Calculated properties

* Fe3Pb4O8Cl [P4/mbm]: r2SCAN+U calculated band-gap energy 2.35 eV
* α-PbO [P4/nmm]: HSE06+D3(BJ) calculated band-gap energy 1.95 eV [experimental value: band gap 1.8 eV (tetragonal alpha-PbO (litharge), single crystal, reflectivity)]
* tungstenite (WS2) [P63/mmc]: DFT-HSE06 calculated band-gap energy 1.57 eV [experimental value: band gap 1.3 eV (single crystal, p-type)]
* Ag2MgSiTe4 [I-42m], -3% isotropic strain within the (100) plane: DFT-r2SCAN calculated band-gap energy 0.91 eV
* BaMg4O5 [C2/m]: DFT-HSE06 calculated band-gap energy 4.22 eV
* BClBrI [P21/m], -1% biaxial strain in the (010) plane: evGW0@r2SCAN calculated band-gap energy 6.65 eV
* Ce2PuS6 [Immm]: DFT-HSE06 calculated band-gap energy 1.36 eV
* In2GaFe5 [P4/mmm], at 15 GPa: DFT-r2SCAN calculated band-gap energy 0.00 eV
* ordered Cd0.5Hg0.5S0.25Se0.75 [R3m]: BEEF-vdW calculated band-gap energy 0.00 eV
* CuTe2 [Pa-3]: DFT-r2SCAN calculated band-gap energy 0.00 eV [experimental value: band gap 0 eV (a metal, no gap)]
* Hf3Mo2Pd [Cmmm], (010) surface, 13.7 Å film: DFT-PBEsol calculated band-gap energy 0.00 eV
* Fe4Zn [I4/m]: DFT-r2SCAN calculated band-gap energy 0.00 eV
* Mo2InLiO8 [C2/c]: DFT-HSE06 calculated band-gap energy 4.30 eV
* NaH3Se2O6 [P21/c]: DFT-HSE06 calculated band-gap energy 6.00 eV [experimental value: optical gap 4.9 eV (single crystal, 298 K, approximate value, optical absorption edge)]
* Mg2Zn3CdS2Se4 [P1], -4.5% biaxial strain in the (100) plane: DD-RSH-CAM calculated band-gap energy 3.38 eV
* Sr2Pd3ZnSb4 [P-4m2]: DFT-HSE06 calculated band-gap energy 0.00 eV
* Ni3Au2In2 [R-3m]: DFT-HSE06 calculated band-gap energy 0.00 eV
* CaFe2Ti2P6O24 [R3]: DFT-HSE06 calculated band-gap energy 1.07 eV
* (100) ordered Sn0.8Ge0.2Te surface [I4], film thickness 19.7 Å: HSE12 calculated band-gap energy 1.07 eV
* NaKFrSb [P-3m1]: DFT-HSE06 calculated band-gap energy 0.70 eV
* GeSi5C6 [Pmm2], cell parameters taken from SnSi5C6: DFT-HSE06 calculated band-gap energy 2.22 eV
* CuAg2Pt3 [P-3m1], uniaxial strain ∥ [11-20]: +2%: DFT-HSE06 calculated band-gap energy 0.00 eV
* InZn2Sr5 [I4/mcm]: DFT-r2SCAN calculated band-gap energy 0.00 eV
* NiMoV [P4/nmm]: DFT-r2SCAN calculated band-gap energy 0.00 eV